Within r2SCAN+rVV10, CaMn2Sb2 (No. 164) is found to have an electron effective mass of 0.89 m₀.
Ti2Co2Pt (No. 63) was studied in PBEsol+DMFT at 600 K with a fixed double counting, paramagnetic, where its charge gap of the paramagnetic DMFT solution equals 0.0 eV, its DMFT mass enhancement equals 1.4, its electronic specific heat coefficient γ per formula unit from dynamical mean-field theory equals 18.0 mJ/(mol K²), its maximum DMFT instantaneous local moment √⟨m_z²⟩ equals 1.61 μ_B and its largest long-lived local moment along one axis in paramagnetic DMFT equals 0.3 μ_B.
HfMoSi (No. 216) was studied in DFT-PBE, where its total magnetic moment per atom equals 0.00 μB per atom.
Within DFT-r2SCAN, Ca2MgP2 (No. 26) is found to have a total magnetic moment per atom of 0.00 μB per atom.
Within DFT-PBE, GaVMoO7 (No. 40) is found to have a mass density of 2.99 g/cm3, an energy above the convex hull of competing phases of 28 meV per atom and an E_coh per atom of 5.66 eV atom⁻¹.
ilmenite sodium bismuthate was studied in r2SCAN, with polar phonons by Feynman's polaron, where its phonon-renormalised electron mass (Fröhlich polaron) equals 0.515 m₀.
In4NbMoS4 (Pm) (wavelength: 633, thickness: 10) was studied in DFT-r2SCAN, where its C* equals 6, its solar absorptivity of a planar surface equals 37 %, its daylight transmittance at a film thickness of 10 nm equals 38 %, its width of the photon-energy range with indefinite permittivity equals 0.73 eV and its difference in %R between polarizations (λ = 633 nm) equals 7 points.
Experiment gives AlH3 (Pnnm) a volume of 9.52 Å³/atom (293 K, diffraction). alpha-alane was studied in DFT-PBE, where its mean atomic volume equals 8.6 Å3/atom.
Within DFT-PBE, Na3BiO3 (No. 148) is found to have a mean atomic volume of 20.4 Å3/atom.
Within DFT-r2SCAN, Ta3O6N (No. 9) is found to have an enthalpy of formation of -2.76 eV atom⁻¹.
When ICl (P21/c) is measured, the density is 3.86 g/cm³ (293 K, approximate). Within rev-vdW-DF2, ICl (Cmcm) is found to have a mass density of 3.99 g/cm3 and an energy above the convex hull of competing phases of 16 meV per atom.
Ga4P5H3 (No. 1) was studied in DFT-r2SCAN, where its energy above the convex hull of competing phases equals 49 meV per atom.
Within DFT-PBEsol, BeTiSi (No. 194) (remark: without LO-TO splitting) is found to have a highest Γ-point phonon frequency of 706 cm-1.
PdGa2Se4 (I4/m) was studied in DFT-r2SCAN, where its ε_elec from r2SCAN equals 8.78.
A freestanding sheet of Bi2SeTe2 (two layers, turned 180°, Te over Se) was studied in r2SCAN+D3(BJ), where its bilayer E_bind per unit area equals 0.178 J m⁻².
Experimentally, In0.5Ga0.5N (alloy, wurtzite, P63mc) has a band gap of 1.75 eV (film, 295 K, optical absorption). InGaN2 (No. 156) (on the lattice of InScN2) was studied in PBE0, where its theoretical minimum direct band gap equals 1.675 eV.
LiBiBr6 (No. 148) was studied in r2SCAN+rVV10, where its mean atomic volume equals 28.9 Å3/atom.
Experimentally, Cs2S (Pnma) has a formation enthalpy of -339 kJ/mol, or -1.17 eV/atom (298 K). Within r2SCAN+rVV10, Cs2S (Fm-3m) (no spin) is found to have an enthalpy of formation of -1.26 eV atom⁻¹.
TlCu2O4 (No. 15) was studied in DFT-r2SCAN, where its maximal altermagnetic spin-splitting energy equals 0.34 eV, its average AM spin splitting equals 0.085 eV and its stabilization energy of the best altermagnetic state over the best non-altermagnetic state equals 2.4 meV per magnetic atom.
Within vdW-DF-cx, Na2ZrN2 (No. 164) is found to have a mass density of 3.21 g/cm3, an energy above the convex hull of competing phases of 107 meV per atom and a Fermi-level density of states of 0.26 per eV per atom.
Within PW91, InAlO3 (No. 160) (+2.4% biaxial strain in the (0001) plane) is found to have an electron effective mass of 0.23 m₀.
Mn2Au (No. 180) was studied in DFT-PBE, where its mass density equals 11.08 g/cm3, its energy above the convex hull of competing phases equals 122 meV per atom, its E_coh per atom equals 3.55 eV atom⁻¹ and its Fermi-level density of states equals 0.89 per eV per atom.
calcium hydride fluoride (No. 129) was studied in DFT-r2SCAN, where its total magnetic moment per atom equals 0.00 μB per atom.
Within DFT-r2SCAN, SrNi4ZnSi3 (Cmcm) is found to have a mean atomic volume of 14.6 Å3/atom.
LiAuBi (No. 216) was studied in DFT-r2SCAN, where its mass density equals 9.82 g/cm3, its energy above the convex hull of competing phases equals -33 meV per atom and its Fermi-level density of states equals 0.37 per eV per atom.
Within DFT-r2SCAN, Cu3In (No. 225) is found to have an enthalpy of formation of 0.02 eV atom⁻¹.
Within DFT-HSE06, Ca2HgBr6 (No. 148) is found to have a theoretical smallest direct gap of 3.44 eV.
Cs2RhCl6 (I4/mmm) was studied in r2SCAN+rVV10, where its theoretical E_gap equals 0.18 eV.
LiIn2AlS5 (No. 4) was studied in DFT-PBE, where its total magnetic moment per atom equals 0.00 μB per atom.
Within DFT-r2SCAN, Sr2NiTaO6 (R-3) is found to have a largest atom-resolved magnetic moment of 1.54 μ_B, a net magnetization of 0.00 T and an energy of the lowest non-ferromagnetic order relative to the ferromagnetic state of -3 meV per magnetic atom.
Within DFT-PBEsol, silver tantalate (No. 167) (-1.5% uniaxial strain along [0001]) is found to have a mean electronic dielectric constant ε_∞ of 6.995 and an orientationally averaged refractive index in the long-wavelength limit of 2.645.
BaAu (No. 225) was studied in isotropic Eliashberg theory in PBEsol, where its isotropic Eliashberg T_c equals 0.0 K.